First-principles data

AlH₅C₆OCl₂ (P1̄)
functional: r²SCAN+rVV10
compression modulus: 12 GPa

PdPtAgAl (P4mm)
functional: r²SCAN
compression modulus: 161 GPa

CaAlO(BO3) (Ccc2)
functional: r²SCAN
compression modulus: 94 GPa

CuAl₂SbSe₂ (I4̄m2)
functional: PET-OMAD-S (machine-learned potential)
compression modulus: 63 GPa

Ga2Al5N7 (R3m)
functional: PET-OMat-S+D3(BJ) (machine-learned potential)
compression modulus: 192 GPa

KBiP4O12 (P21/c)
functional: r²SCAN
compression modulus: 57 GPa

Ta4Mo3 (R3m)
functional: SevenNet-0 (machine-learned potential)
compression modulus: 226 GPa

La2AlGe2 (C2/c)
functional: r²SCAN
compression modulus: 71 GPa

CsSmZnTe₃ (Cmcm)
functional: r²SCAN+rVV10
compression modulus: 22 GPa

NiRh₃Ga (Cmcm)
functional: r²SCAN
compression modulus: 229 GPa

Cs₂HfSe₃ (Cmcm)
functional: r²SCAN+rVV10
compression modulus: 24 GPa

Pd2Pt3B2 (C2/m)
functional: r²SCAN
compression modulus: 182 GPa

Cs₂NaTaTe₂Se₂ (C2)
functional: PET-OMat-S (machine-learned potential)
compression modulus: 10 GPa

gadolinium chromite (GdCrO₃) (Pnma)
functional: r²SCAN+U
compression modulus: 203 GPa

ZrAgZn (I4mm)
functional: r²SCAN
compression modulus: 106 GPa

CsCoS₂ (R3m)
functional: HSE06
compression modulus: 68 GPa

Li4Nb4WMo4B27 (P31m)
functional: r²SCAN
compression modulus: 263 GPa

NbW₃ (Fm3̄m)
functional: r²SCAN
compression modulus: 284 GPa

K₄Ti₃S₁₄ (C2/c)
functional: r²SCAN
compression modulus: 20 GPa

ScBiV2O8 (I-4m2)
functional: PBEsol
compression modulus: 136 GPa

fergusonite lanthanum niobate (C2/c)
functional: r²SCAN+rVV10
compression modulus: 123 GPa
experiment: bulk modulus 111 GPa

BaLa2Ga3 (P4/mmm)
functional: MACE-MPA-0 (machine-learned potential)
compression modulus: 37 GPa

C₁₆H₁₂I₂ (R3̄m)
functional: r²SCAN+rVV10
compression modulus: 12 GPa

lead fluorosilicate (PbSiF₆) (R3̄m)
functional: r²SCAN
compression modulus: 74 GPa

Sc2InGaO6 (R-3)
functional: PBEsol
compression modulus: 146 GPa

MgV2O5 (Cmcm)
functional: r²SCAN
compression modulus: 111 GPa

CuC₂N₃H₂ (P1̄)
functional: r²SCAN+rVV10
compression modulus: 39 GPa

Rb2Hg6S7 (P42nm)
functional: r²SCAN+rVV10
compression modulus: 38 GPa

Nb₆IrAl (Pm3̄)
functional: r²SCAN
compression modulus: 200 GPa

calcium carbide (CaC₂) (C2/m)
functional: r²SCAN
compression modulus: 75 GPa
experiment: CaC2 (CaC2-I, tetragonal, I4/mmm): bulk modulus 62 GPa (powder, in situ high-pressure XRD)

ZrAl3-type Pd₃Tl (I4/mmm)
functional: r²SCAN
compression modulus: 150 GPa

TaNbFe₄Pt₂ (P4/mmm), superlattice with 1/1 periodicity
functional: PET-OMat-S (machine-learned potential)
compression modulus: 90 GPa